At the vdW-DF-cx level, post-perovskite CaPtO3 shows a bulk modulus B of 164 GPa. At the r2SCAN+rVV10 level, R3c BiAlO3(11-20) on F-43m ZnTe(110) shows a d_min (film–substrate) of 1.95 Å. At the r2SCAN with HSE06 band edges level, Al on Hf's site in Ca2Hf7O16 (R-3) (site 18f at 0.0 0.37 0.89) shows an E_ZPL (electron capture, initial charge 0) of 4.76 eV, a relaxation energy for electron capture in charge state 0 of 1.33 eV, an average vibrational quantum for electron capture by a centre of charge 0 of 55 meV, a Huang–Rhys factor (lower bound) for electron capture in the 0 charge state of 24.2, a classical nonradiative multiphonon (NMP) barrier for electron capture in charge state 0 of 2.22 eV and a PL band maximum ħω_max for radiative capture of a CBM electron in charge state 0 of 3.43 eV. At the r2SCAN+rVV10 with HSE06 band edges level, a hexagonal CdSe(11-20)/HfO2(010) (Pbca) junction shows a valence band offset (film relative to the substrate) of 2.41 eV and a conduction band offset (film relative to the substrate) of -2.15 eV. At the r2SCAN with spin–orbit coupling level, Ni4In (I4/m, tetragonal) shows a spin magnetization of 0.29 T. At the r2SCAN+U+rVV10 level, the (100) surface of NH4CoPO4·H2O (Pmn21) (ending in O over 2 H) shows a local magnetic moment of the topmost Co atoms of 2.52 μ_B. According to vdW-DF, K2NaI3 (Immm, orthorhombic) has a cell volume per atom of 42 Å^3/atom. At the r2SCAN+rVV10 level, LiAgBr2 (P-4m2, tetragonal) shows a ΔE(VB1–VB2) of 0.00 eV. At the PBE0 level, TlBiF4 (P2_1/m, monoclinic) shows a formation enthalpy of -2.2 eV atom⁻¹. At the DFT-r2SCAN level, Ag4OF (P2/m, monoclinic) shows an O local moment of 0.15 μ_B. According to DFT-r2SCAN, W78Ca22 amorphous alloy (remark: a learned potential made the glass; the alloy has partly unmixed; this method failed its lab check) has a total thermal conductivity κ_tot at 600 K of 8.78 W m⁻¹ K⁻¹. At the DFT-r2SCAN level, VMnFe6 (Pm-3, cubic) shows a theoretical VBM–CBM gap of 0.0 eV. According to DFT-HSE06, Ni5CoSe8 (F-43m, cubic) has a theoretical VBM–CBM gap of 0.0 eV. According to DFT-r2SCAN, Mn3FeCo4 (P4/mmm, tetragonal) has a bulk modulus B of 205 GPa. According to DFT-r2SCAN, NiPt2Cu (I4/mmm, tetragonal) has a magnetization M of 0.4 Bohr magnetons per atom. According to r2SCAN+rVV10 shifted to the HSE06 gap, Na3TbEr2Te6 (C2/m, monoclinic) (remark: 4f levels left out) has a theoretical onset–gap separation (E_onset − E_gap) of 1.13 eV, an E_onset (direct absorption, α = 10/μm) of 3.00 eV, a 589 nm absorption coefficient due to k-conserving transitions of 0.00 per μm and an ideal solar cell efficiency η (thickness L = 0.5 μm, direct absorption) of 3.2 %. At the DFT-PBEsol level, the (11-20) YNi2CuGa4 surface (R-3m, rhombohedral) (6.1-Å-thick slab) shows a surface energy per unit area of 1.3 J m⁻². At the r2SCAN with spin–orbit coupling level, Mn3Pt4Cu (Pmmm, orthorhombic) shows an orbital magnetic moment of copper with spins along the a axis of 0.003 μ_B and a Cu orbital moment for magnetization along the c axis of 0.007 μ_B. According to DFT-r2SCAN, Al (Im-3m, cubic) has a reflectance at 450 nm of 95 %, a reflectance at 550 nm of 95 %, a reflectance at 633 nm of 95 % and a reflectance at 650 nm of 95 %. At the r2SCAN+rVV10+SOC level, BaAl2Ga2O7 (P6_3/m, hexagonal) shows a theoretical VBM–CBM gap of 4.7 eV. At the DFT-r2SCAN level, Ga2Se2Te (I41md) shows a cell volume per atom of 29 Å^3/atom. When it is measured, the volume is 28.26 Å³/atom (diffraction). At the DFT-r2SCAN level, alpha-NaFeO2-type SrHfN2 shows a static k value of 108. According to DFT-r2SCAN, La2Ni3As (Fmmm, orthorhombic) has a density of states at the Fermi level of 0.52 per eV per atom. According to DFT-r2SCAN, CaAuSi2 (P2_1/m, monoclinic) has a CIE 1976 lightness of 76, an a* of 0.00, a CIE b* of -1 and a chroma in the CIE L*a*b* colour space of 1.